Computed values

At the r²SCAN level, triclinic YBO3 (P-1) shows an inverse volume compressibility of 89.8 GPa. As measured, YBO3 (monoclinic pseudo-vaterite, C2/c) has a bulk modulus of 164 GPa (high-pressure powder XRD).

At the r²SCAN level, orthorhombic TiVPd4 (Pmmm) shows an inverse volume compressibility of 172 GPa.

According to r2SCAN+rVV10, CdIn4Sb4Se (R3m) has an inverse volume compressibility of 46.3 GPa.

According to r²SCAN, tetragonal Ta4FeAs (P4/mcc) has an inverse volume compressibility of 217 GPa.

According to r2SCAN+U, monoclinic Ba4Mo3O10 (C2/m) has an inverse volume compressibility of 144 GPa.

At the r²SCAN level, monoclinic Ca2B6O11 (P21/c) shows an inverse volume compressibility of 90.9 GPa.

According to r²SCAN, cubic FeSi64 (P-43m) has an inverse volume compressibility of 97.6 GPa.